Within r2SCAN+rVV10, Bi₄La₃Pt₃ [I4̄3d, cubic] is found to have an incompressibility of 84 GPa.
In the lab, BiTeI (P3m1) shows a formation enthalpy of -82.58 kJ/mol (298 K, EMF data of Aliev and Babanly 2008). Within PBE0, BiTeI [P3m1] is found to have a ΔEf of -0.41 eV per atom.
Within r²SCAN, AlTi₂ [Cmcm, orthorhombic] is found to have a density of states at the Fermi level of 0.59 per eV per atom.
Within r²SCAN, O₂RbSm [R3̄m, rhombohedral] is found to have a me* in the ab plane of 0.59 m0 and an electron m* (∥ c) of 0.62 m0.
Within HSE06, F₆FrPt [R3̄m, rhombohedral] (-1% biaxial strain in the (0001) plane) (remark: doubtful: the cell isn't fully relaxed) is found to have a lowest ω_opt(Γ) (< 0 if imaginary) of 39.46 cm^-1.
Within r²SCAN, InNb4O5F [P4/mmm] is found to have an In 5s contribution to N(EF) in states per eV per In atom of 0.002, an In 5p contribution to N(EF) in states per eV per In atom of 0.014, a Nb 4d contribution to N(EF) in states per eV per Nb atom of 0.43, an O 2p contribution to N(EF) in states per eV per O atom of 0.025 and a F 2p contribution to N(EF) in states per eV per F atom of 0.029.
Within r²SCAN, NbTa₂ [P3̄m1, trigonal] is found to have an electron occupation of the 5d subshell per tantalum atom of 4.0, an occupied Ta 5d band center relative to the Fermi level of -1.71 eV, an electron occupation of the 4d subshell per niobium atom of 4.4 and an occupied Nb 4d band center relative to the Fermi level of -1.66 eV.
hexagonal BN(0001) on top of tetragonal Ba₂ZrO₄(001), lattice match 2 was studied in r2SCAN+rVV10, where its work of separation equals 0.266 J m⁻², its shortest interatomic distance across the interface equals 3.02 Å and its interfacial dipole equals -0.0293 eV.
L12 VRh₃(110) on top of pyrochlore Lu₂Sn₂O₇(110) was studied in r2SCAN+rVV10, where its shortest interatomic distance across the interface equals 1.72 Å and its interfacial dipole equals 0.01 eV.
Within r2SCAN+rVV10, Br₂CdI₂K₂ [Ama2, orthorhombic] is found to have an EFG tensor eigenvalue Vzz for Cd of 1.03 ×10²¹ V/m², an EFG asymmetry (Cd) of 0.72, an EFG tensor eigenvalue Vzz for I of 31.8 ×10²¹ V/m², an EFG asymmetry (I) of 0.18, an I NQCC (absolute value) of 529 MHz and a highest ν_NQR(I) of 158 MHz.
AgLiTe₃V₂ [P6₃mc, hexagonal] (temperature: 300) was studied in r²SCAN (remark: without scattering by spins), where its κL along the highest-κ direction at 300 K (r2SCAN, BTE) equals 1.40 W/mK, its isotopically pure average lattice thermal conductivity at 300 K (r2SCAN, BTE) equals 1.40 W/mK, its BTE-calculated LTC along the a axis at 300 K using r2SCAN equals 1.40 W/mK, its κL along b at 300 K (r2SCAN, phonon BTE) equals 1.40 W/mK and its lattice thermal conductivity along the c axis at 300 K (BTE, r2SCAN) equals 1.37 W/mK.
Within r²SCAN, Ca₂CuZn₆ [P3̄m1, trigonal] is found to have an average Ca Bader charge of 1.35 e, an average Cu Bader charge of -0.63 e and an average Zn Bader charge of -0.34 e.
Within r²SCAN, CrPd₉Te₂ [P4/mmm, tetragonal] is found to have an average Cr Bader charge of 0.97 e, an average Pd Bader charge of -0.19 e and an average Te Bader charge of 0.36 e.
Al₂C₃Ta [P3̄m1, trigonal] (-2% biaxial strain in the (10-10) plane) was studied in r²SCAN, where its electronic DOS in a window of about ±0.2 eV centered on the Fermi energy equals 0.278 states/eV per atom, its strain-induced change in total energy equals 12.64 meV atom⁻¹ and its mean in-plane stress (negative in compression) equals -10.23 GPa.
MgAl2SiN4 [I-42m] was studied in r2SCAN+rVV10, where its κL along the highest-κ direction at 300 K (r2SCAN, BTE) equals 127.81 W/mK.
Within PBEsol, the (010) surface of Ba2In2Bi2P [C2/m] (8.6 Å film) is found to have an electronic DOS in a window of about ±0.2 eV centered on the Fermi energy of 0.147 states/eV per atom.